Calculated properties

DFT-PBEsol run on CsHgZnSe2 (space group Cmme) finished: density of states N(E) averaged over approximately EF ± 0.2 eV = 0.623 states/eV per atom
DFT (LDA) run on Cu, -1.5% uniaxial strain parallel to [001] finished: density of states N(E) averaged over approximately EF ± 0.2 eV = 0.286 states/eV per atom, mean magnitude of the group velocity on the Fermi surface = 11.19 10⁵ m/s, strain-induced change in total energy = 0.804 meV/atom, tension-positive uniaxial stress = -1.401 GPa
DFT (LDA) run on W2VMoC4 (space group R3m, rhombohedral) finished: density of states N(E) averaged over approximately EF ± 0.2 eV = 0.566 states/eV per atom
N12 run on ScZrPtPd, (110) film, about 9 Å thick, with silver in place of the outermost palladium finished: density of states N(E) averaged over approximately EF ± 0.2 eV = 0.986 states/eV per atom
MS-PBEl run on AgSi (space group Immm, orthorhombic) finished: density of states N(E) averaged over approximately EF ± 0.2 eV = 0.285 states/eV per atom, mean magnitude of the group velocity on the Fermi surface = 7.457 10⁵ m/s
DFT-HSE06 run on ZnTi4In5 (space group P4/mmm, tetragonal) finished: density of states N(E) averaged over approximately EF ± 0.2 eV = 0.487 states/eV per atom
DFT-r2SCAN run on LiBaInBi2 (space group I-4m2, tetragonal) finished: density of states N(E) averaged over approximately EF ± 0.2 eV = 0.031 states/eV per atom
DFT-r2SCAN run on Ru3Rh3Al2 (space group Pmmm, orthorhombic) finished: density of states N(E) averaged over approximately EF ± 0.2 eV = 1.129 states/eV per atom
DFT-r2SCAN run on TaRh2Al (space group P4/mmm) finished: density of states N(E) averaged over approximately EF ± 0.2 eV = 0.475 states/eV per atom, mean magnitude of the group velocity on the Fermi surface = 6.243 10⁵ m/s
DFT-r2SCAN run on PdAuAgCu (space group I-4m2) finished: density of states N(E) averaged over approximately EF ± 0.2 eV = 0.275 states/eV per atom, mean magnitude of the group velocity on the Fermi surface = 9.839 10⁵ m/s
DFT-PBEsol run on Fe2PtMn2Ni2 (space group C2/m, monoclinic) finished: density of states N(E) averaged over approximately EF ± 0.2 eV = 1.035 states/eV per atom, spin polarisation in the vicinity of the Fermi level = -5.15 %, largest single-site spin moment (m_max) = 3.019 Bohr magnetons
mBEEF run on Cu7In (space group Fm-3m, cubic), constrained to the Pt7In lattice finished: density of states N(E) averaged over approximately EF ± 0.2 eV = 0.241 states/eV per atom
DFT-r2SCAN run on Sr2In2PAs (space group P-6m2, hexagonal) finished: density of states N(E) averaged over approximately EF ± 0.2 eV = 0.579 states/eV per atom
DFT-r2SCAN run on ScHf4N4 (space group I4/m), (001) surface, 4.5 Å film finished: density of states N(E) averaged over approximately EF ± 0.2 eV = 0.392 states/eV per atom
DFT-PBEsol run on rock salt USb finished: density of states N(E) averaged over approximately EF ± 0.2 eV = 3.694 states/eV per atom, mean magnitude of the group velocity on the Fermi surface = 0.898 10⁵ m/s, spin polarisation in the vicinity of the Fermi level = 86.14 %, largest single-site spin moment (m_max) = 2.244 Bohr magnetons; vs experiment: ordered moment = 2.8 μB (for U)
DFT-HSE06 run on InGa2Se4 (space group P-42m), +2.4% biaxial strain in the (100) plane, other dimensions held finished: density of states N(E) averaged over approximately EF ± 0.2 eV = 0.274 states/eV per atom
rev-vdW-DF2 run on HfSe3 (space group Cmcm, orthorhombic), -0.5% isotropic strain within the (010) plane finished: density of states N(E) averaged over approximately EF ± 0.2 eV = 0.159 states/eV per atom, strain-induced change in total energy = 0.588 meV/atom, avg. in-plane stress (+ = tension) = -0.574 GPa
DFT-PBEsol run on MgLaIrSi2 (space group I-4m2, tetragonal), (100) slab, 6.2-Å-thick slab finished: density of states N(E) averaged over approximately EF ± 0.2 eV = 0.621 states/eV per atom
DFT-r2SCAN run on Sr2Ag2PtO2Se2 (space group I4/mmm, tetragonal) finished: density of states N(E) averaged over approximately EF ± 0.2 eV = 0.333 states/eV per atom
DFT-r2SCAN run on Pd3Au3Ga2 (space group P-62m, hexagonal) finished: density of states N(E) averaged over approximately EF ± 0.2 eV = 0.428 states/eV per atom
r2SCAN+D3(BJ) run on BaIr (space group R-3m) finished: density of states N(E) averaged over approximately EF ± 0.2 eV = 0.707 states/eV per atom, mean magnitude of the group velocity on the Fermi surface = 3.290 10⁵ m/s, largest single-site spin moment (m_max) = 0.532 Bohr magnetons
DFT-PBEsol run on Sn4CdTe5 (space group I4, tetragonal), constrained to the Sn4GeTe5 lattice finished: density of states N(E) averaged over approximately EF ± 0.2 eV = 0.130 states/eV per atom
WC run on CuZn (space group Pmmn, orthorhombic) finished: density of states N(E) averaged over approximately EF ± 0.2 eV = 0.268 states/eV per atom
SG4 run on ZrWVN2 (space group Cc, monoclinic) finished: density of states N(E) averaged over approximately EF ± 0.2 eV = 0.494 states/eV per atom
DFT-HSE06 run on CoNi4 (space group I4/m, tetragonal), (110) slab, 7.8-Å-thick slab finished: density of states N(E) averaged over approximately EF ± 0.2 eV = 0.296 states/eV per atom, spin polarisation in the vicinity of the Fermi level = -14.45 %, largest single-site spin moment (m_max) = 2.159 Bohr magnetons
r2SCAN+rVV10 run on Ba2Cu3BiO6 (space group P4/mmm), (101) surface, 7.3 Å film finished: density of states N(E) averaged over approximately EF ± 0.2 eV = 0.455 states/eV per atom
AM05 run on InCu (space group P63/mmc, hexagonal), at a pressure of 20 GPa finished: density of states N(E) averaged over approximately EF ± 0.2 eV = 0.394 states/eV per atom, mean magnitude of the group velocity on the Fermi surface = 10.97 10⁵ m/s
optB88-vdW run on Pd2Al3 (space group P63/mmc, hexagonal) finished: density of states N(E) averaged over approximately EF ± 0.2 eV = 0.416 states/eV per atom
HSE12s run on Sr2PtCoSi2 (space group P-4m2) finished: density of states N(E) averaged over approximately EF ± 0.2 eV = 0.271 states/eV per atom
DFT-r2SCAN run on Ba8Ca (space group I4/mmm, tetragonal), (001) slab, 9.4-Å-thick slab finished: density of states N(E) averaged over approximately EF ± 0.2 eV = 1.530 states/eV per atom
vdW-DF-cx run on Mo4C3 (space group Cmmm, orthorhombic) finished: density of states N(E) averaged over approximately EF ± 0.2 eV = 0.432 states/eV per atom
DFT-PBEsol run on Y4CuAg2In (space group R-3m, rhombohedral) finished: density of states N(E) averaged over approximately EF ± 0.2 eV = 0.782 states/eV per atom